Simulation summary

Within r2SCAN, OPbRa$_3$ (No. 221) is found to have a net spin moment of 0.00 Bohr magnetons per atom.
ScNi (Pm-3m) was studied in PBEsol, where its ρ equals 5.66 g/cc and its D(E$_F$) equals 0.67 per eV per atom.
Au$_3$Cl$_6$Sc (No. 12) was studied in r²SCAN+rVV10, where its volume equals 23.8 Å³/atom.
VZn3 (Pm-3m) (no spin) was studied in r2SCAN, where its formation energy per atom equals -0.08 eV atom⁻¹.
RuTi (No. 166) was studied in PBEsol, where its bulk elastic modulus equals 234 GPa.
Within r2SCAN, Pd5InSi (P4/mmm) is found to have a formation energy per atom of -0.61 eV atom⁻¹.
Within RPBE, the (001) surface of La2Sb (I4/mmm) (remark: on (001), nearest to La) is found to have a DFT-RPBE energy of side-by-side CH$_4$ dissociation products of 0.44 eV.
A neutral Se vacancy (site 1 of 4) in WMo3Se8 (P-6m2) (36-atom cell) was studied in HSE06@PBE, where its calculated width of the largest electronic gap close to E$_F$ equals 1.237 eV and its calculated HOMO-LUMO gap equals 1.237 eV.
Within PBEsol, Bi$_4$Hg$_3$Li$_2$Pb (No. 123) (wavelength: 633, thickness: 10) is found to have an absolute reflectance anisotropy between polarizations at 633 nm of 3 points.
Within a calculation of effective masses (r²SCAN on HSE06's structure, without spin-orbit coupling), NaBa3SbO6 (R-3c) is found to have a hole effective mass in the lightest direction of 2.53 m_e, an effective hole mass m$_h$* along the direction of largest mass of 3.91 m_e, an energy separation between the highest and second-highest valence bands at the VBM k-point of 0.13 eV, a closest approach in energy of the next band to the lowest conduction band in the vicinity of the CBM of 0.64 eV, a smallest separation ΔE$_{min}$ to the next band for near-edge hole states of 0.00 eV and an absolute CBM offset between spin channels of 0.00 eV.
Cd$_2$O$_4$S$_2$ (No. 122) was studied in r2SCAN, where its net spin moment equals 0.00 Bohr magnetons per atom.
Within PET-MAD-S 1.6 (machine-learned potential), AuIn$_2$ (No. 225) is found to have a lowest zone-centre optic mode frequency (negative when imaginary) of 107.9 cm^-1.
Within r²SCAN+rVV10, CrN$_8$Si$_4$W (No. 187) is found to have a largest local moment of 1.05 Bohr magnetons, a saturation magnetization of 0.00 T and a min(E$_{non}$-FM) − E$_{FM}$ of -71 meV per magnetic atom.
As measured, bulk LiBO2 (P21/c) has an optical gap of 7.56 eV (vacuum-UV transmission cutoff). The (010) surface of LiBO2 (P21/c) (10.9 Å film) was studied in PBEsol, where its calculated E$_g$ equals 5.30 eV.
CaP$_2$Pd$_2$ (No. 139) was studied in PET-OMat-S (machine-learned potential), where its volume equals 17.0 Å³/atom.
Within r2SCAN, C$_2$Cd$_2$Ti$_3$ (No. 166) is found to have a net spin moment of 0.00 Bohr magnetons per atom.
Within PBEsol, BaCuSF (P4/nmm) is found to have a volume of 18.2 Å³/atom.
B$_2$NiY (No. 62) was studied in r2SCAN, where its volume equals 11.7 Å³/atom.
Within r2SCAN, F$_7$IrK (No. 146) is found to have a ρ of 4.37 g/cc, an energy above the convex hull of competing phases of 33 meV/atom and a cohesive energy (E$_{coh}$) of 3.46 eV atom⁻¹.
γ-TiCu (P4/nmm) was studied in PBEsol, where its basal-plane ρλ equals 9.414 10⁻¹⁶ Ω m² and its ρλ product along [001] equals 13.83 10⁻¹⁶ Ω m².
AlInSb$_2$ (No. 115) was studied in r2SCAN, where its electron effective mass m* equals 0.06 m_e.
Within r2SCAN, Mn$_8$Ni$_3$Zn$_5$ (No. 221) is found to have a net spin moment of 2.01 Bohr magnetons per atom.
Experiment gives NaS2Y (R-3m) a volume of 22.49 Å³/atom (302 K, diffraction). NaS$_2$Y (No. 166) was studied in PET-OMAD-S (machine-learned potential), where its volume equals 22.1 Å³/atom.
Within r2SCAN, dolomite C$_2$CaMgO$_6$ (-3% biaxial strain parallel to (0001), zero out-of-plane strain) is found to have a calculated min. direct gap of 6.118 eV.
BCCeNi (No. 129) was studied in r2SCAN, where its ρ equals 7.34 g/cc, its energy above the convex hull of competing phases equals -6 meV/atom, its cohesive energy (E$_{coh}$) equals 6.11 eV atom⁻¹ and its D(E$_F$) equals 0.94 per eV per atom.
Within PBEsol, Si: silicon with 1 B and 1 F added, and 3 Si removed, in charge state −1, structure 706c2c is found to have an energy difference ΔE with respect to the starting configuration of -0.28 eV.
NbOsSb (No. 216) was studied in PBE, where its ρ equals 11.13 g/cc, its energy above the convex hull of competing phases equals -48 meV/atom and its cohesive energy (E$_{coh}$) equals 6.28 eV atom⁻¹.
Within r2SCAN, Al$_4$C$_4$Y (No. 164) is found to have a net spin moment of 0.00 Bohr magnetons per atom.
Within r²SCAN+rVV10, Cu2NbPN4 (Pc) is found to have a formation energy per atom of -0.47 eV atom⁻¹.
In the lab, BN (F-43m) at ambient pressure shows a volume of 5.91 Å³/atom (diffraction). Within PBE, c-BN (at 4 GPa) is found to have a volume of 5.9 Å³/atom.
AgCs$_4$LiO$_8$V$_2$ (No. 8) was studied in PBE0, where its calculated E$_g$ equals 5.39 eV.
dolomite-type B$_2$O$_6$SnSr was studied in PET-OMAD, where its MLIP-predicted thermal pressure coefficient αK_T at room temperature equals 0.14 MPa/K.